Simulation summary

1. Ba3MgSi2 (Ibam): r²SCAN mean phonon frequency 130 cm-1, first-moment Debye temperature 249 K, widest gap in the phonon density of states 16 cm-1, zero-point energy 24.2 meV/atom, c_V(298 K) 0.292 kJ/(kg K)
2. cubic NO2 (Im-3): rev-vdW-DF2 volume per atom 12.8 A^3/atom [lab value: volume 12.94 Å³/atom (100 K, diffraction)]
3. BaZn3V2O8(OH)2 (R-3m), N on the O site, direct coordinates 0 0 0.21, Wyckoff symbol 6c: HSE06 (remark: By its imaginary polar vibration the perfect crystal would distort at 0 K, and these numbers are for the undistorted form) donor level (+1/0) above E_v 0.77 eV, donor level (+1/0) below E_c 3.89 eV, acceptor level (0/-1) above E_v 1.44 eV, acceptor level (0/-1) below E_c 3.22 eV
4. MoPt2 (I4/mmm): r²SCAN volume per atom 15.5 A^3/atom [lab value: MoPt2 (Immm): volume 14.77 Å³/atom (diffraction)]
5. V2CoRh (P4/mmm): r²SCAN electronic density of states at the Fermi level N(E_F) 1.02 per eV per atom
6. Ba3Ta2S7 (I4/mmm): r2SCAN+rVV10 N(E_F) including spin-orbit coupling 0.21 per eV per atom
7. TlYO2 (R-3m): r²SCAN net magnetic moment μ 0.00 μB per atom
8. Pd7AgP2 (I4/mmm): r²SCAN volume per atom 15.3 A^3/atom